DFT results

With r2SCAN with HSE06's shift, we obtain for glassy germanium-arsenic-antimony-tellurium (11 at.% Ge, 13 at.% As, 5 at.% Sb and 71 at.% Te) (remark: a learned potential made the glass; this method failed a lab check: Tauc gap, between like materials) a theoretical Tauc gap of 0.604 eV.
Calculations on KGeWO5 (No. 15) with r2SCAN+U yield a quadrupole coupling size (Ge) of 8.25 MHz, a highest NQR line (Ge) of 1.32 MHz, a field gradient Vzz (W) of -20.0 ×10²¹ V/m² and a field gradient's asymmetry (W) of 0.91.
With r2SCAN+rVV10, we obtain for the (211) face of Rb2GeCl6 (No. 225) a surface energy of 0.26 J/m2.
Calculations on CH3NH3AsO2·H2O (No. 4) with r2SCAN+rVV10 yield an elastic constant (C44) of 8.4 GPa, an elastic constant (C55) of 8.1 GPa, an elastic constant (C66) of 17.6 GPa, an elastic constant (C15) of 1.7 GPa, an elastic constant (C25) of 0.6 GPa and an elastic constant (C35) of -1.0 GPa.
Calculations on Ba6IrAgAu2 (R3) with r²SCAN yield a nearest neighbours (Ba–Ir) of 3.05 Å, a nearest neighbours (Ba–Au) of 3.28 Å and a nearest neighbours (Ba–Ag) of 3.42 Å.
Calculations on the (010) surface of Ca3YHf2As6 (C2/m) (17.8 Å film) with r²SCAN yield a mean distance to the nearest neighbour of 2.744 Å, a distance between the film's outermost nuclei of 16.58 Å and a shortest distance between two atoms of 2.553 Å.
With r2SCAN+U, we obtain for SrNiRuO6 (No. 5) (remark: has imaginary modes; without LO-TO splitting) a highest zone-center phonon frequency of 710 cm-1.
With LDA (VWN), we obtain for HfTiFe3P2 (No. 160) a hole mass (harmonic mean over directions) of 0.528 m_e.
With r2SCAN+rVV10, we obtain for Sr2PoBr2 (No. 164) an energy above hull of 25 meV/atom, a cohesive energy of 3.99 eV/atom, a density of 5.05 g/cm³ and a formation energy with spin-orbit coupling of -2.088 eV/atom.
With PBEsol, we obtain for Ba2NiBiO6 (No. 225) (remark: doubtful) a density of states within about 0.4 eV of the Fermi level of 0.631 states/eV per atom.
With r2SCAN+rVV10, we obtain for BaPdSe2 (No. 63) a mean Bader charge (Ba) of 1.47 e, a mean Bader charge (Pd) of 0.14 e and a mean Bader charge (Se) of -0.80 e.
With EDIP (force field), we obtain for 3C-silicon carbide (+1% equibiaxial strain in (111), other strain components zero) (remark: without LO-TO splitting) a highest zone-center phonon frequency of 1089 cm-1. Experimentally, unstrained SiC (3C (zinc blende), F-43m) has a highest zone-centre phonon of 797.5 cm⁻¹ (292 K, FTIR reflectance).
With r²SCAN, we obtain for Ni2PdBi4 (No. 12) a field gradient Vzz (Ni) of -1.23 ×10²¹ V/m², a field gradient's asymmetry (Ni) of 0.44, a quadrupole coupling size (Ni) of 4.84 MHz, a highest NQR line (Ni) of 2.49 MHz, a field gradient Vzz (Pd) of -5.59 ×10²¹ V/m² and a field gradient's asymmetry (Pd) of 0.09.
Calculations on Tl2SrMnCl6 (No. 148) with r2SCAN+U+rVV10 yield an energy above hull of 46 meV/atom, a density of 4.45 g/cm³ and a formation energy with spin-orbit coupling of -1.749 eV/atom.
With r2SCAN with HSE06 band edges, we obtain for carbon on the antimony site (C_Sb) in MgTa2Ir3Sb3 (No. 9) (Wyckoff site 4a, x = 0.25, y = 0.25, z = 0.26) a zero phonon line (electron capture at charge 0) of 0.78 eV, a relaxation energy (electron capture at charge 0) of 0.12 eV, a mean phonon energy (electron capture at charge 0) of 24 meV, a lower bound on the Huang Rhys factor (electron capture at charge 0) of 5.1, a classical barrier to nonradiative capture (electron capture at charge 0) of 0.89 eV and an emission peak if radiative (electron capture at charge 0) of 0.66 eV.
Calculations on the (001) surface of Be(H2PO2)2 (P41212) (ending in H over P) with r2SCAN+rVV10 yield an outer atoms move out from slab middle (H) of -0.59 Å.